r2SCAN predicts that Mo2TbKO8 in Pbcn has a mean Bader basin volume (K) of 20.6 Å³, a mean Bader basin volume (Tb) of 13.3 Å³, a mean Bader basin volume (Mo) of 10.0 Å³ and a mean Bader basin volume (O) of 15.8 Å³.
r2SCAN with HSE06 band edges gives a zinc-on-arsenic antisite in Zn3LaAs3 in Pnma (Wyckoff position 4c at (0.14, 0.25, 0.57), growth conditions giving the defect its lowest formation energy) a formation energy with Fermi level in mid gap of 1.50 eV.
r2SCAN predicts that Ca7H12Cl2 in P-6 has a r2SCAN gap without the coupling of 4.25 eV.
r2SCAN gives MoY2Ba3O9 in P-3m1 a gap slope with pressure of -1.3 meV/GPa, a calculated gap slope with log volume of 0.17 eV, a calculated least direct gap slope with log volume of 0.30 eV and a hydrostatic bulk modulus of 130 GPa.
r2SCAN with HSE06 band edges gives Li on Be's site in Cd2BeO3 in Cmc21 an emission width at 300 K (electron capture at charge 0) of 0.59 eV.
r2SCAN gives amorphous Si70Sc20Ti10 oxide (remark: a learned potential made the glass) a formation energy of -3.064 eV/atom.
HSE06 predicts that Sn2GePb in P-6m2 (+1.6% biaxial strain in the (10-10) plane, other dimensions held) has a calculated band gap of 0.00 eV.
r2SCAN gives a neutral rhodium-on-gallium antisite in Ga3PdRh2Sc3 in P31m (27-atom supercell, elemental reference states) a defect formation energy of 0.48 eV.
r2SCAN predicts that Ti2Ni2Cu3 in C2/m has an interband ε2 (3 eV) of 26 and an interband ε2 (5 eV) of 8.2.
r2SCAN predicts that LuSr2O3F in P4/nmm has a volume of 16.5 Å³/atom.
r2SCAN+U predicts that TaCrMg2O6 in P21/m has a nearest neighbours (Ta–O) of 1.96 Å, a nearest neighbours (Cr–O) of 1.99 Å and a nearest neighbours (Mg–O) of 2.00 Å.
MACE-MPA-0 (a learned potential that was trained on PBE), at its own relaxed structure and not DFT's gives Zn3As2 in P42/nmc an energy of formation of -0.15 eV/atom. In experiments on it, the formation enthalpy is -136 kJ/mol.
r2SCAN+rVV10 gives Al2SbP in P-4m2 (at a temperature of 300 K) a lattice thermal conductivity within one 100 nm grain (a) of 18 W/(m K), a lattice thermal conductivity within one 100 nm grain (b) of 18 W/(m K) and a lattice thermal conductivity within one 100 nm grain (c) of 9.8 W/(m K).
r2SCAN predicts that rock-salt ScS in Fm-3m has a volume of 17.7 Å³/atom. Experimentally, it has a volume of 17.23 Å³/atom (diffraction).
r2SCAN predicts that BiAgY2O6 in R3 has a gap slope with pressure of -22.0 meV/GPa, a calculated gap slope with log volume of 2.06 eV, a calculated least direct gap slope with log volume of 2.92 eV and a hydrostatic bulk modulus of 93.7 GPa.
HSE06 gives the (1 1 0) surface plane of BiNiIn in F-43m (11.2 Å thin film) (remark: doubtful: it includes the strain energy of another functional's geometry) a surface energy of 0.58 J/m2.
r2SCAN+rVV10 predicts that AmCrO6 in C2 has a bulk over shear modulus of 1.53, a longitudinal sound speed of 3.32 km/s, a transverse sound speed of 1.96 km/s, a mean sound speed of 2.17 km/s, a Debye temperature of 271 K and a minimum lattice thermal conductivity of 0.71 W/(m K).
r2SCAN predicts that Hf3NbAl2C2 in P3m1 has a colour CIELAB (L*) of 73, a colour CIELAB (a*) of 2, a colour CIELAB (b*) of 1 and a colour CIELAB (C*) of 2.
r2SCAN+SOC gives Mn2PtTe6 in P-31m an orbital moments (spins along c, Mn) of 0.046 μB and an orbital moments (spins along [1 −1 0], Mn) of 0.044 μB.
r2SCAN gives PdNiNb2 in P4/mmm a resistivity times mean free path along worst axis of 7.71 ×10⁻¹⁶ Ω m².
r2SCAN predicts that PtNi11Ti4 in C2/m (element: Pt) has a surface energy of the lowest termination of the easiest face of 2.05 J/m², a work function of the lowest termination of the easiest face of 5.30 eV and a share of Pt in the easiest face as seen from above of 40 %.
r2SCAN gives Sr2CaPt4Ge3 in P-4m2 a states at the Fermi level of 0.53 per eV per atom.
r2SCAN gives Ti2Se in P63/mmc (remark: without LO-TO splitting) a top optical phonon of 334 cm-1.
HSE06 predicts that CrK3S3 in C2/m has a calculated band gap of 1.19 eV.